| Compound | Symmetry | Case | measured | Functional | Remark | Result |
|---|---|---|---|---|---|---|
| Cs3Hg2F9 | P-3m1 | - | - | DFT-r2SCAN | - | elastic constant (C11) 39.9 GPa; elastic constant (C12) 17.0 GPa; elastic constant (C13) 15.6 GPa; elastic constant (C33) 34.7 GPa; elastic constant (C44) 9.0 GPa; elastic constant (C14) 0.1 GPa |
| Heusler Mn2VGa | - | - | ordered moment = 1.28 μB (for Mn, with roughly 8% anti-site disorder, at 6 K, by neutron diffraction), ordered moment = 0.7 μB (for V, with roughly 8% anti-site disorder, at 6 K, by neutron diffraction) | B3LYP | - | spin moment of Mn 3.83 μB; spin moment of V 2.38 μB |
| TiN | - | double counting: following, bands: r2scan, kelvin: 600, wavelength: 5000 | - | r²SCAN+DMFT at 600 K with no U on the anions, paramagnetic, from the conductivity under 0.5 eV | - | plasma energy of the conductivity under 0.5 eV by DMFT 7.24 eV |
| PbZnNiO4 | Imma | - | - | r²SCAN+U | - | energy above hull 13 meV/atom; density 7.77 g/cm³; formation energy with spin-orbit coupling -1.262 eV/atom |
| BaPdS2 | #63 | - | - | HSE06 + spin-orbit coupling | - | undoped Seebeck coefficient (a, 600 K) -797 μV/K; undoped Seebeck coefficient (a, 900 K) -659 μV/K; undoped Seebeck coefficient (b, 600 K) -1081 μV/K; undoped Seebeck coefficient (b, 900 K) -734 μV/K; undoped Seebeck coefficient (c, 600 K) -246 μV/K; undoped Seebeck coefficient (c, 900 K) -174 μV/K |
| La5Zn2Al | #140 | - | - | DFT-r2SCAN | - | volume 29.7 Å³ per atom |
| Ti2Si2O7 | #12 | - | - | r²SCAN, at 300 K with vibrations | - | volume at 300 K with vibrations by r2SCAN 11.13 Å³ per atom |
| CsDyZnSe3 | #63 | (1 3 0) slab, Zn-terminated, with Cs beneath | - | r²SCAN+rVV10 | 4f levels left out | calculated gap at face 2.52 eV |
| AgMgAsO4 | #82 | antisite Mg on the As sublattice (Mg_As) | - | DFT-HSE06 | - | transition level above valence band (0/-1) 1.51 eV; transition level below conduction band (0/-1) 2.00 eV; transition level above valence band (-1/-2) 2.88 eV; transition level below conduction band (-1/-2) 0.64 eV |
| InGaSn2S5 | #36 | - | - | r²SCAN+rVV10 | - | hole mass (along c) 0.41 m_e; hole mass (along a) 0.80 m_e; hole mass (along b) 1.0 m_e |
| Co2CuSn | #123 | - | - | rVV10 | - | net magnetic moment 0.30 μB per atom |
| V4W5 | C2/m | - | - | DFT-r2SCAN | - | resistivity times mean free path along worst axis 9.45 ×10⁻¹⁶ Ω m² |
| La2MgPt3Ge4 | P-4m2 | - | - | DFT-r2SCAN | - | states at the Fermi level per eV per atom of its element (La 5d) 0.48; states at the Fermi level per eV per atom of its element (La 4f) 0.10; states at the Fermi level per eV per atom of its element (Pt 5d) 0.26; states at the Fermi level per eV per atom of its element (Ge 4s) 0.072; states at the Fermi level per eV per atom of its element (Ge 4p) 0.33 |
| Ag3GaAl2 | #59 | - | - | DFT (LDA) | - | density of states within about 0.4 eV of the Fermi level 0.244 states/eV per atom |
| KPdSn | #12 | - | - | DFT-r2SCAN | - | interband ε2 (0.5 eV) 23; interband ε2 (0.75 eV) 12; interband ε2 (1 eV) 14; interband ε2 (1.25 eV) 12; interband ε2 (1.5 eV) 19; interband ε2 (2 eV) 12 |
| Cu2InSi | #11 | - | - | DFT-r2SCAN | - | permittivity at 633 nm (ε1) -12; permittivity at 633 nm (ε2) 25 |
| skippenite (Bi2TeSe2) | #166 | (01-111) slab, Se-terminated, with Bi and Te beneath | - | r²SCAN+rVV10 | - | outer atoms move out from slab middle (Se) -0.11 Å |
| LiTbO2 | #62 | hole carriers | - | r²SCAN + spin-orbit coupling | The holes are so heavy that they may hop rather than move in bands, which the calculation assumes | Seebeck coefficient at 900 K (doping 1e+18 per cm³) 895 μV/K; Seebeck coefficient at 900 K (doping 1e+19 per cm³) 697 μV/K; Seebeck coefficient at 900 K (doping 1e+20 per cm³) 498 μV/K; Seebeck coefficient at 900 K (doping 1e+21 per cm³) 300 μV/K |
| B2AsSb | #160 | (0001) biaxial strain, ε = +2.4% | - | TM | - | energy relative to the unstrained cell 16.12 meV/atom; mean in-plane stress, positive in tension 6.620 GPa |
| ZrTa2NbN4 | #187 | (11-20) slab, d_slab = 4.5 Å | - | DFT-r2SCAN | - | surface energy 2.60 J/m² |
| YGaCl4 | #15 | - | - | r²SCAN+rVV10 shifted to the HSE06 gap | - | refractive index at 589 nm (nearly perpendicular to the ab plane) 1.91; refractive index at 589 nm (along b) 1.92; refractive index at 589 nm (at 4° from a) 1.96 |
| TiCuGeSi | #129 | - | - | DFT-r2SCAN | - | absorption of a small sphere in water (400 to 700 nm) 12 μm²/μm³; absorption of a small sphere in water (700 to 1350 nm) 4.1 μm²/μm³ |
| Y3Ir2In4 | #174 | - | - | DFT-r2SCAN | - | nearest neighbours (Ir–In) 2.77 Å; nearest neighbours (Y–Ir) 2.92 Å; nearest neighbours (In–In) 2.96 Å |
| Al2SnO4 | #40 | at T = 300 K | - | DFT-r2SCAN | - | lattice thermal conductivity within one 100 nm grain (a) 3.2 W/(m K); lattice thermal conductivity within one 100 nm grain (b) 4.1 W/(m K); lattice thermal conductivity within one 100 nm grain (c) 3.7 W/(m K) |